Simulation summary

DFT-HSE06 gives Al3BO6 (space group P31m) a theoretical direct band gap of 8.09 eV. Experimentally, BN (P63/mmc) has a density of 2.27 g/cm³ (hexagonal, theoretical density). Experimentally, BN (hexagonal (h-BN), P63/mmc) has a smallest direct gap of 6.45 eV (film, doped, 300 K, photocurrent excitation spectroscopy). HSE06+D3 predicts that h-BN has a theoretical direct band gap of 6.09 eV, a density of 2.33 g/cc and an energy relative to competing phases of 29 meV atom⁻¹.